First-principles data

VWCS (space group R3m) by PET-MAD-S 1.6 (machine-learned potential) (remark: without LO-TO splitting) => maximum zone-center phonon frequency (no LO-TO splitting) 675 1/cm
BGaPSb (space group P3m1, trigonal), external pressure of 6 GPa by PBEsol (remark: without LO-TO splitting) => maximum zone-center phonon frequency (no LO-TO splitting) 711 1/cm
C<sub>2</sub>HfTa (space group P-3m1, trigonal) by PBEsol (remark: without LO-TO splitting) => maximum zone-center phonon frequency (no LO-TO splitting) 643 1/cm
wurtzite OZn (space group P6<sub>3</sub>mc, hexagonal), external pressure of 8 GPa by PET-OMAD-S (machine-learned potential) (remark: without LO-TO splitting) => maximum zone-center phonon frequency (no LO-TO splitting) 565 1/cm [measured: OZn (P63mc) at ambient pressure: highest zone-centre phonon 551.7 cm⁻¹ (single crystal, 10 K, inelastic neutron scattering)]
rhombohedral BaO<sub>3</sub>Ti, under biaxial strain of +0.5% in the (0001) plane by PBEsol (remark: without LO-TO splitting) => maximum zone-center phonon frequency (no LO-TO splitting) 517 1/cm [measured: unstrained BaO3Ti (R3m): highest zone-centre phonon 522 cm⁻¹ (single crystal, Raman scattering)]
AlGaN<sub>3</sub>Sc (space group P3m1, trigonal) by PET-OMAD-S (machine-learned potential) (remark: without LO-TO splitting) => maximum zone-center phonon frequency (no LO-TO splitting) 704 1/cm
B<sub>2</sub>O<sub>6</sub>RbTa (space group Pmn2<sub>1</sub>, orthorhombic) by r2SCAN (remark: without LO-TO splitting) => maximum zone-center phonon frequency (no LO-TO splitting) 1529 1/cm
F<sub>6</sub>LiRbSi (space group F-43m, cubic) by r2SCAN (remark: without LO-TO splitting) => maximum zone-center phonon frequency (no LO-TO splitting) 693 1/cm